Simulation summary

intermetallic Pt₃Hg (#123) was studied in PBEsol, where its square-wire resistivity ρ (w = 8 nm, T = 300 K) equals 19.7 μΩ-cm.

Ti2MoRu (Fm-3m) was studied in r2SCAN, where its V/N equals 15.0 A^3/atom.

the copper tungsten oxide Cu₂WO₄ (#42) was studied in HSE06, where its computed electronic band gap equals 1.71 eV. In experiments on Cu2WO4 (P1), the band gap is 1.97 eV (powder, diffuse reflectance).

graphite (carbon) (#194) (biaxial ε_∥ = -0.5%, (0001) plane) was studied in rev-vdW-DF2, where its strain along the (0001) plane normal equals -0.098 %.

Within GFN1-xTB (tight binding), Al6P5As (P3m1) is found to have a V/N of 21.5 A^3/atom.

Ca₂FeAlPO₃ (#129) was studied in r2SCAN, where its density equals 3.93 g/cc, its energy above the convex hull of competing phases equals -17 meV/atom, its cohesive energy of the solid equals 5.56 eV per atom and its total density of states (TDOS) at E_F equals 0.02 per eV per atom.

intermetallic Na₂Tl (#71) was studied in r2SCAN, where its density equals 4.87 g/cc, its cohesive energy of the solid equals 1.53 eV per atom and its total density of states (TDOS) at E_F equals 0.421 per eV per atom.

intermetallic Y₂PdIn (#225) was studied in PBEsol, where its V/N equals 23.4 A^3/atom.

Within PBEsol, the tantalum tungsten molybdenum arsenide TaWMoAs₃ (#156) is found to have a density of 11.69 g/cc, an avg. NN distance r_NN of 2.549 Å, a lattice constant a of 3.331 Å, a c-axis lattice parameter of 10.14 Å and an average distance from the As site to its 6 nearest neighbors of 2.560 Å.

Within PET-OMat-S (machine-learned potential), ordered PdCoSe₀.₅S₀.₅Te (#156) is found to have a V/N of 17.8 A^3/atom.

the cesium indium chloride Cs₂InCl₄ (#65) was studied in r2SCAN+rVV10, where its density equals 3.46 g/cc and its cohesive energy of the solid equals 3.27 eV per atom.

Within PBEsol, zinc-blende Sn₀.₅Ge₀.₅ (biaxial ε_∥ = -1.5%, (001) plane) is found to have a D(E) averaged from about 0.2 eV below to about 0.2 eV above E_F of 0.043 states/eV per atom, a Hill shear modulus of 31.12 GPa, an isotropic Young's modulus in the Voigt–Reuss–Hill (VRH) scheme of 79.07 GPa, an energy difference ΔE with respect to the unstrained lattice of 3.878 meV/atom, a mean in-plane normal stress in the tension-positive convention of -1.392 GPa and a Poisson's ratio ν_H in the Hill approximation of 0.270.

Within PBEsol+D3, cristobalite-type boron phosphate (#82) is found to have a computed electronic band gap of 7.82 eV.

2H-LiNbSe₂ was studied in HSE06, where its computed electronic band gap equals 1.12 eV.

Within PBEsol, vacancy-ordered double perovskite Cs2SnCl6 (Fm-3m) (-1% biaxial strain in the (001) plane) is found to have an effective mass of electrons of 0.54 m_0.

BaB2S4 (Cccm) (temperature: 300) was studied in Boltzmann equation in PET-MAD, on a structure that the potential relaxed and DFT didn't, where its MLIP-BTE fraction of phonon thermal conductivity arising from intermode tunneling at 300 K equals 2 %, its Γ_4ph/Γ_total of heat-carrying modes (300 K, BTE, ML potential) equals 5 % and its Λ at κ_cum/κ_L = 0.5 (MLP-based phonon BTE, 300 K) equals 23.3 nm.

Within LDA (VWN), YAg (R-3m) is found to have a computed electronic band gap of 0.00 eV. Experimentally, YAg (B2 (CsCl type), Pm-3m) has a band gap of 0 eV (a metal, no gap).

Within r2SCAN, the tantalum gallium carbide Ta₄GaC₃ (#194) (spin-paired calculation) is found to have a density of 13.58 g/cc, a cohesive energy of the solid of 7.85 eV per atom and a total density of states (TDOS) at E_F of 0.30 per eV per atom.

Within HSE06, the lead erbium mercury selenide Pb₄Er₄HgSe₁₁ (#12) (remark: 4f levels left out) is found to have a computed electronic band gap of 2.01 eV.

Li₂WO₄ (lithium tungstate) (#121) was studied in r2SCAN, where its computed electronic band gap equals 5.69 eV. Experiment gives Li2WO4 (R-3) an optical gap of 4.1 eV (direct-transition Tauc fit, Kubelka-Munk Tauc plot).

Within EAM (force field), fcc silver (biaxial ε_∥ = -1.5%, (001) plane) is found to have a V/N of 16.9 A^3/atom. In the lab, unstrained Ag (Fm-3m) shows a volume of 17.05 Å³/atom (293 K, diffraction).

CuInSeS (#24) was studied in r2SCAN+rVV10, where its density equals 5.34 g/cc, its energy above the convex hull of competing phases equals 4 meV/atom and its cohesive energy of the solid equals 3.72 eV per atom.

gamma-copper(I) bromide (#216) was studied in GFN1-xTB (tight binding), where its V/N equals 24.5 A^3/atom. When it is measured, the volume is 23.03 Å³/atom (diffraction).

ordered Rb₀.₅Na₀.₅Br (#166) was studied in r2SCAN, where its V/N equals 33.3 A^3/atom.

Within rVV10, an intermetallic Ru₅Ni(100) slab (#31) (8.1 Å slab) is found to have a computed electronic band gap of 0.00 eV.

Within r2SCANh, LiCaP7 (P213) is found to have a computed electronic band gap of 3.33 eV.

the vanadium cobalt silicide VCoSi (#216) was studied in PET-OMat-S (machine-learned potential), where its lowest q = 0 optical phonon frequency ν_opt (minus sign if imaginary) equals 296.1 cm^-1.

the potassium cobalt oxide K₂Co₂O₅ (#64) was studied in r2SCAN+U, where its maximum local moment m_max equals 2.80 μ_B, its magnetization equals 0.00 T and its lowest energy among non-FM spin configurations, referenced to FM equals -510 meV per magnetic atom.

Within r2SCAN, the calcium rhodium oxide Ca₂Rh₃O₈ (#166) is found to have a V/N of 12.7 A^3/atom.

Within HSE06, CdP₂ (cadmium diphosphide) (#98) is found to have a computed direct band gap of 2.18 eV. In the lab, CdP2 (P43212) shows a band gap of 2.02 eV (single crystal, 293 K).

La3SbSe3 (C2) was studied in HSEsol, where its computed electronic band gap equals 0.73 eV.

Within PET-OMAD-S (machine-learned potential), ordered Cs₀.₂₅K₀.₇₅H (#221) is found to have a V/N of 24.8 A^3/atom.